First-principles data

[r2SCAN meta-GGA] Sn4Ga2In in Cmmm: interband ε2 (3 eV) = 7.6, interband ε2 (5 eV) = 2.2
[DD-RSH-CAM] AgMg2InTe4 in I-42m, Al on Mg's site (remark: further charges may be stable): transition level above valence band (+1/-1) = 2.41 eV, transition level below conduction band (+1/-1) = 0.12 eV
[r2SCAN meta-GGA] SnZnIrRu in F-43m: states at Fermi level with spin-orbit coupling = 0.26 per eV per atom
[r2SCAN meta-GGA] InAl7Pt6Si in P1: transverse speed of sound in a polycrystal = 2.753 km/s, elastic Debye temperature = 361.1 K
[r2SCAN meta-GGA] Ga2AgSr2 in Amm2: mean Bader basin volume (Sr) = 20.5 Å³, mean Bader basin volume (Ag) = 28.5 Å³, mean Bader basin volume (Ga) = 32.0 Å³
[vdW-DF-cx] RhZrSc4(110) surface in C2/m, 9.4 Å thin film: work function = 2.36 eV
[rev-vdW-DF2] 3R-WS2 in R3m, -1.2% uniaxial strain along [1-100] (remark: doubtful: the differences between the cells may be largely numerical noise or rounding): lattice thermal conductivity along the c axis at 300 K = 2.825 W/(m K); vs measured: unstrained WS2 (P63/mmc): thermal conductivity 2.9 W/(m K) (along c, 295 K, frequency-domain thermoreflectance)
[r2SCAN meta-GGA] Y6Si2AsSe3 in C2/m: states at the Fermi level per eV per atom of its element (Y 4d) = 0.28, states at the Fermi level per eV per atom of its element (Si 3p) = 0.091, states at the Fermi level per eV per atom of its element (As 4s) = 0.001, states at the Fermi level per eV per atom of its element (As 4p) = 0.048, states at the Fermi level per eV per atom of its element (Se 4p) = 0.041
[r2SCAN+rVV10] β-trilithium vanadate: magnetic moment = 0.00 μB per atom
[GGA-PBEsol] Co8N in Fm-3m: electron phonon coupling lambda (carriers by spin, minority) = 0.52, transport electron phonon coupling (carriers by spin, minority) = 0.52
[HSE06 hybrid DFT] NbLi4KO5 in P-1, K vacancy (remark: further charges may be stable): transition level above valence band (0/-1) = 0.67 eV, transition level below conduction band (0/-1) = 4.93 eV
[r2SCAN+rVV10] Cs3Sc2Cl9 in R-3c: volume = 29.2 Å³ per atom; vs measured: volume 30.13 Å³/atom (diffraction)
[DFT-LDA] Ga4PN2Sb in P-4m2: density of states within about 0.2 eV of the Fermi level = 0.248 states/eV per atom
[HSE06 hybrid DFT] MnAg2NaCl6 in P1: theoretical least direct gap = 0.45 eV
[r2SCAN meta-GGA] AgCuHgSnTe4 in I-4, at 6 GPa: change in volume = -9.789 %
[r2SCAN meta-GGA] Ga2Ir2MgCa in P-3m1: absorption of a small sphere in water (400 to 700 nm) = 21 μm²/μm³, absorption of a small sphere in water (700 to 1350 nm) = 4.4 μm²/μm³
[r2SCAN+rVV10] Ag2RbPSe4 in I-42m: energy above hull = 14 meV/atom, cohesive energy = 3.15 eV/atom, density = 5.17 g/cm³
[HSE06 hybrid DFT] ordered Ge0.5Sn0.5S0.5Se0.5 in Cm: theoretical band gap = 0.89 eV
[rVV10] ordered PtSe1.2Te0.8 in P3m1, uniaxial strain ∥ [11-20]: +2.25%: density of states within about 0.4 eV of the Fermi level = 0.370 states/eV per atom, energy relative to the unstrained cell = 3.816 meV/atom, uniaxial stress, positive in tension = 2.344 GPa
[r2SCAN meta-GGA] Pt3Pd3Ni2 in Immm: mean Bader basin volume (Ni) = 10.0 Å³, mean Bader basin volume (Pd) = 14.2 Å³, mean Bader basin volume (Pt) = 16.7 Å³
[revPBE] Cu2CoSnS4 (copper cobalt tin sulphide) in I-42m: theoretical least direct gap = 0.23 eV
[r2SCAN meta-GGA] C-type gallium metaphosphate in Cc: formation energy = -2.29 eV per atom
[r2SCAN meta-GGA] Li6PS5I in Cc: mean longitudinal polar phonon = 40 meV
[r2SCAN meta-GGA] Cu2InAlS4 in I-42m: quadrupole coupling size (In) = 79.2 MHz, highest NQR line (In) = 13.2 MHz, field gradient Vzz (Al) = -0.26 ×10²¹ V/m², field gradient's asymmetry (Al) = 0.00, quadrupole coupling size (Al) = 0.928 MHz, highest NQR line (Al) = 0.278 MHz
[r2SCAN meta-GGA] Ag4Mg2ScLa in R-3m (remark: metallic, and in good metals electrons carry most of the heat): bulk over shear modulus = 3.30, longitudinal sound speed = 3.75 km/s, transverse sound speed = 1.74 km/s, mean sound speed = 1.96 km/s, Debye temperature = 210 K, minimum lattice thermal conductivity = 0.52 W/(m K)
[r2SCAN meta-GGA] Rh3BiO6 in Cmmm, temp. 600 K: median free path (heat carriers) = 53 nm, median speed (heat carriers) = 2.8 km/s, median lifetime (heat carriers) = 17 ps
[r2SCAN+U] MnAgO2 in Cmcm: volume = 12.6 Å³ per atom
[PBEsol ΔSCF, scaled to measurement] Al2MgCaLi2N4 in Pc: estimated energy of Ce³⁺'s lowest 4f-5d absorption = 2.15 eV
[r2SCAN+rVV10] In3Sc2TmSe6 in C2/m: electron mass (along b) = 0.72 m_e, electron mass (at 2° from a) = 0.73 m_e, electron mass (at 2° from the normal to the ab plane) = 5.6 m_e
[EAM (force field)] L21 AlFeCo2, under biaxial strain of -1% in the (001) plane (remark: without LO-TO splitting): highest zone-center phonon = 343 cm⁻¹
[r2SCAN with HSE06 band edges] c-diindium trioxide, B dopant on an In site, Wyckoff position 24d at (0.28, 0, 0.25), chemical potential limit that minimizes the defect formation energy: formation energy with Fermi level at valence band top (charge +3) = 0.18 eV, formation energy with Fermi level at valence band top (charge +2) = 0.74 eV, formation energy with Fermi level at valence band top (charge +1) = 1.61 eV, formation energy with Fermi level at valence band top (charge 0) = 2.69 eV
[GGA-PBEsol] SnAg3 in I4/mmm: density of states within about 0.4 eV of the Fermi level = 0.287 states/eV per atom